First-principles data

When the bismuth tin selenide Bi2SnSe4 in R-3m is calculated with optB86b-vdW, the volume is 28 Å3/atom.

We ran r2SCAN on the (01-11) surface of titanium niobium aluminum carbide TiNbAlC in P-3m1 and found that its surface energy is 2.4 J m-2.

When SbOF3 in P21/c is calculated with r2SCAN+rVV10, the calculated monolayer bandgap Eg is 3.46 eV, the calculated minimum vertical band gap of the free-standing layer is 3.47 eV and the calculated SOC-included band gap Eg of the monolayer is 3.46 eV.

We ran r2SCAN+rVV10 on CH3KN2O in Pbca and found that its VB1–VB2 splitting is 0.00 eV.

We ran r2SCAN on Hf2Fe3Si4 in Cmce and found that its total spin magnetic moment with spin-orbit coupling is 3.99 μB per formula unit.

We ran r2SCAN+rVV10 on cubic lutetium oxide (100) on top of orthorhombic Ag2BaSnSe4 (001) and found that its ideal work of separation (W_sep) is 0.95 J m-2, its smallest cross-interface atomic separation is 2.26 angstrom and its interface dipole potential step ΔV is 0.03 eV.

We ran Boltzmann equation in r2SCAN+U on the sodium iron platinum oxide NaFePtO4 in Pmc21 (remark: without scattering by spins) and found that its maximum-to-minimum directional phonon thermal conductivity ratio at 300 K from r²SCAN+U is 3.9, its lattice thermal conductivity along the least conductive direction at 300 K (r2SCAN+U) is 5.97 W/m·K and its Tr(κph)/3 at 300 K from the phonon Boltzmann equation at the r2SCAN+U level is 12.11 W/m·K.

When a sulfur vacancy defect (Vac(S)) in yttrium scandium indium sulfide Y2ScInS6 in R3 (at (0.04, 0.68, 0.27) on the 9b Wyckoff position) is calculated with HSE06 (remark: further charges may be stable), the (2+/0) charge transition level above the VBM is 1.67 eV and the (2+/0) charge transition level below the CBM is 0.97 eV.

We ran r2SCAN on the barium ruthenium germanide BaRuGe2 in P21/m and found that its shortest Ru–Ge distance is 2.47 angstrom and its shortest Ba–Ge distance is 3.27 angstrom.

We ran r2SCAN on a neutral strontium vacancy defect (Vac(Sr)) in SrTi(PO4)2 in C2/c (strontium chemical potential at its upper limit) and found that its unrelaxed E_form is 12.63 eV and its change in total magnetic moment is 2 μ_B.

When the strontium iron ruthenium oxide Sr3Fe2RuO9 in P-3m1 is calculated with r2SCAN+U, the Fe 3d PDOS per atom integrated over occupied states is 5.6, the occupied Fe 3d band center relative to the Fermi level is -6.37 eV, the Ru 4d PDOS per atom integrated over occupied states is 5.5, the occupied Ru 4d band center relative to the Fermi level is -4.76 eV, the O 2p PDOS per atom integrated over occupied states is 5.1 and the occupied O 2p band center relative to the Fermi level is -3.13 eV.

When manganese uranate (MnUO4) in Imma is calculated with r2SCAN+U, the electron effective mass along b is 5.5 m0, the electron effective mass along the c axis is 11 m0 and the electron m* (∥ a) is 40 m0.

When an arsenic vacancy defect (Vac(As)) in CdAl4As4Se in R3m (Wyckoff position 3a at (0, 0, 0.05), chemical potentials most favourable to the defect) is calculated with r2SCAN with HSE06 band edges (remark: further charges may be stable), the defect formation energy of the +3 charge state for EF at the valence band edge is 1.06 eV, the defect formation energy of the +2 charge state for EF at the valence band edge is 1.68 eV, the defect formation energy of the +1 charge state for EF at the valence band edge is 1.62 eV, the defect formation energy of the 0 charge state for EF at the valence band edge is 2.77 eV, the defect formation energy of the -1 charge state for EF at the valence band edge is 4.37 eV and the defect formation energy of the -2 charge state for EF at the valence band edge is 6.71 eV.

When Co2Ni in Cmcm is calculated with PBEsol, the spin-resolved e-ph coupling parameter λ (minority spin) is 0.46 and the transport EPC parameter in the minority spin channel is 0.46.

When the Ba-Ag-In compound BaAgIn6 in P4/mmm is calculated with r2SCAN, the volume is 28 Å3/atom.

When the Zr-Ru-Al compound ZrRuAl3 in Pm-3m is calculated with r2SCAN, the volume-normalized absorption cross section of a small nanosphere in water (400–700 nm) is 14 μm²/μm³ and the volume-normalized absorption cross section of a small nanosphere in water (700–1350 nm) is 5.3 μm²/μm³.

We ran HSE06 on a sulfur substitutional on phosphorus (S(P)) (site 5 of 5) in ordered InP0.625As0.375 in P3m1 (1 out of 15) (remark: doubtful) and found that its substitution energy is 0.4 eV.

We ran r2SCAN on the magnesium zinc oxide MgZn2O3 in P-3m1 and found that its calculated Eg (direct) is 2.581 eV. When MgZn2O3 (alloy, P63mc) is measured, the band gap is 3.99 eV (film, optical transmission).

We ran r2SCAN on the Fe-Co compound FeCo2 in P-3m1 and found that its DOS at the Fermi level is 0.82 per eV per atom.

When TiVSe4 in P2/m is calculated with r2SCAN+rVV10, the shortest V–Se distance is 2.50 angstrom and the shortest Ti–Se distance is 2.53 angstrom.

When ScB3O6 in C2 is calculated with r2SCAN, the density ρ is 2.51 g/cm^3, the energy above the lowest-energy combination of other phases is 42 meV atom⁻¹ and the cohesion energy is 6.84 eV/atom.

When the Sr-Au-Zn compound Sr2Au4Zn5 in Fmmm is calculated with r2SCAN, the volume-normalized absorption cross section of a small nanosphere in water (400–700 nm) is 22 μm²/μm³ and the volume-normalized absorption cross section of a small nanosphere in water (700–1350 nm) is 4.8 μm²/μm³.

When the Au-Al compound Au5Al3 in P4/mmm is calculated with r2SCAN, the interband part of Im ε(ω) at a photon energy of 0.5 eV is 73, the interband part of Im ε(ω) at a photon energy of 0.75 eV is 47, the interband part of Im ε(ω) at a photon energy of 1 eV is 28, the interband part of Im ε(ω) at a photon energy of 1.25 eV is 27, the interband part of Im ε(ω) at a photon energy of 1.5 eV is 25 and the interband part of Im ε(ω) at a photon energy of 2 eV is 19.

We ran r2SCAN with HSE06 band edges on a hydrogen interstitial (H(i)) in cadmium palladium fluoride CdPdF6 in R-3 and found that its unpaired-electron count n_unp at a net charge of +1 is 0.00, its unpaired-electron count n_unp at a net charge of 0 is 1 and its unpaired-electron count n_unp at a net charge of -1 is 2.

We ran r2SCAN on the strontium ruthenium nitride Sr3RuN3 in P63/m and found that its interstitial electron count per f.u. is 0.24.

When the Ba-Pt-Sn compound BaPt2Sn2 in I4/mmm is calculated with HSE06, the calculated band-gap energy is 0.0 eV.

We ran r2SCAN+rVV10 with HSE06 band edges on a lithium substitutional on calcium (Li(Ca)) in calcium tin arsenide Ca5Sn2As6 in Pbam (4g site at (0.12, 0.24, 0)) and found that its acceptor ionization energy (0/−) is 0.01 eV and its (0/−) charge transition level below the CBM is 0.79 eV.

We ran r2SCAN + spin-orbit coupling on valence-band holes in titanium tin oxide TiSn9O20 in C2/m and found that its S (300 K, doping 1e+18 cm⁻³) is 550 uV/K, its S (300 K, doping 1e+19 cm⁻³) is 353 uV/K, its S (300 K, doping 1e+20 cm⁻³) is 169 uV/K and its S (300 K, doping 1e+21 cm⁻³) is 47 uV/K.

We ran r2SCAN on the Sc-Mg-Au compound ScMg2Au3 in P4/mmm and found that its unscreened free-carrier plasma energy ħω_p is 6.49 eV, its smallest principal Drude plasma energy ħω_p is 6.04 eV, its lowest plasmon excitation energy is 10.49 eV, its −ε1/ε2 at 633 nm is 0.88, its solar absorptance at zero transmittance is 25 % and its daylight transmittance of a 10 nm film is 35 %.

When Ag2GaSbSe4 in I-4 is calculated with r2SCAN (remark: signs depend on the cell's orientation), the second harmonic generation (SHG) coefficient d14 is -46.3 pm/V and the second harmonic generation (SHG) coefficient d31 is 34.0 pm/V.

We ran BEEF-vdW on Te2Se in P63mc (at 6 gigapascals) and found that its frequency of the lowest Γ-point optical mode (negative values denote imaginary frequencies) is 32.73 cm⁻¹.

We ran HSE06 on a random alloy of Ga0.636Al0.364As in F-43m and found that its calculated band gap with SOC is 1.75 eV and its calculated bowing parameter b of the energy gap is 0.23 eV.